First-principles data

Task: estimate the PBEsol+DMFT result for NbTaZn (No. 129).
Answer: coefficient of the T-linear term in the electronic heat capacity 6.534 mJ/(mol K²)

Q: What does PBEsol+DMFT give for NbW (No. 227)?
A: The coefficient of the T-linear term in the electronic heat capacity is 2.986 mJ/(mol K²).

Q: What does PBEsol+DMFT give for Hf$_{3}$MoSe$_{5}$Te$_{3}$ (No. 156)?
A: The coefficient of the T-linear term in the electronic heat capacity is 6.55 mJ/(mol K²).

Task: estimate the PBEsol+DMFT result for BaNiSn$_{3}$ (No. 107) (under biaxial strain of -2% in the (001) plane).
Answer: coefficient of the T-linear term in the electronic heat capacity 4.295 mJ/(mol K²)

Task: estimate the PBEsol+DMFT result for Pb$_{2}$Ru (No. 123).
Answer: coefficient of the T-linear term in the electronic heat capacity 4.476 mJ/(mol K²)

Task: estimate the PBEsol+DMFT result for Pd$_{2}$PtTl (No. 123) (under biaxial strain of +1.6% in the (001) plane).
Answer: coefficient of the T-linear term in the electronic heat capacity 6.216 mJ/(mol K²)

Q: What does PBEsol+DMFT give for PtCoGa (C2/m)?
A: The coefficient of the T-linear term in the electronic heat capacity is 23.517 mJ/(mol K²).

Task: estimate the PBEsol+DMFT result for C$_{3}$Ti$_{2}$Zr$_{2}$ (No. 12).
Answer: coefficient of the T-linear term in the electronic heat capacity 7.329 mJ/(mol K²)

Q: What does PBEsol+DMFT give for Ni$_{2}$RuW (No. 119)?
A: The coefficient of the T-linear term in the electronic heat capacity is 9.136 mJ/(mol K²).

Task: estimate the PBEsol+DMFT result for ScCu2Co (P4/mmm).
Answer: coefficient of the T-linear term in the electronic heat capacity 1.856 mJ/(mol K²)

Task: estimate the PBEsol+DMFT result for Ruddlesden–Popper O$_{7}$Sr$_{3}$V$_{2}$ (uniaxial [100] strain of +3.6%).
Answer: coefficient of the T-linear term in the electronic heat capacity 23.14 mJ/(mol K²)

Q: What does PBEsol+DMFT give for the (10$\bar{1}$1) face of Fe$_{7}$Ta$_{6}$ (No. 166) (8.2 Å thick film)?
A: The coefficient of the T-linear term in the electronic heat capacity is 163.8 mJ/(mol K²).

Task: estimate the PBEsol+DMFT result for Cr$_{3}$GeP (No. 63).
Answer: coefficient of the T-linear term in the electronic heat capacity 17.770 mJ/(mol K²)

Task: estimate the PBEsol+DMFT result for AgAl$_{3}$Ni$_{2}$ (No. 123).
Answer: coefficient of the T-linear term in the electronic heat capacity 4.770 mJ/(mol K²)

Task: estimate the PBEsol+DMFT result for AgAl$_{3}$CoNi (No. 139) (I4/mmm site ordering, fraction of unlike pairs = 100%).
Answer: coefficient of the T-linear term in the electronic heat capacity 9.792 mJ/(mol K²)

Task: estimate the PBEsol+DMFT result for the (010) surface of LaYCo2 (Amm2) (4.0 Å film).
Answer: coefficient of the T-linear term in the electronic heat capacity 59.60 mJ/(mol K²)

Experiment gives CoO2Pd (R-3m) at ambient pressure a Sommerfeld coefficient of 1.28 mJ/(mol K²).
Q: What does PBEsol+DMFT give for delafossite CoO$_{2}$Pd (at a pressure of 2.5 GPa)?
A: The coefficient of the T-linear term in the electronic heat capacity is 1.396 mJ/(mol K²).

Task: estimate the PBEsol+DMFT result for Mn3Cr5Co (Imm2).
Answer: coefficient of the T-linear term in the electronic heat capacity 67.518 mJ/(mol K²)

Task: estimate the PBEsol+DMFT result for Fe$_{2}$GaLa (No. 194).
Answer: coefficient of the T-linear term in the electronic heat capacity 49.88 mJ/(mol K²)

Q: What does PBEsol+DMFT give for AlPd$_{3}$ (No. 194) (same cell size and shape as Ag$_{3}$Al)?
A: The coefficient of the T-linear term in the electronic heat capacity is 3.320 mJ/(mol K²).

Task: estimate the PBEsol+DMFT result for RuSi$_{2}$Ta$_{2}$ (No. 127).
Answer: coefficient of the T-linear term in the electronic heat capacity 1.495 mJ/(mol K²)

Task: estimate the PBEsol+DMFT result for GeTi$_{3}$ (No. 223).
Answer: coefficient of the T-linear term in the electronic heat capacity 18.016 mJ/(mol K²)

Task: estimate the PBEsol+DMFT result for AgAuPdSn$_{2}$ (No. 156).
Answer: coefficient of the T-linear term in the electronic heat capacity 3.605 mJ/(mol K²)

Task: estimate the PBEsol+DMFT result for the (110) face of CoRhSnTi (No. 216) (6.5 Å thick film) (remark: not the ground state).
Answer: coefficient of the T-linear term in the electronic heat capacity 9.416 mJ/(mol K²)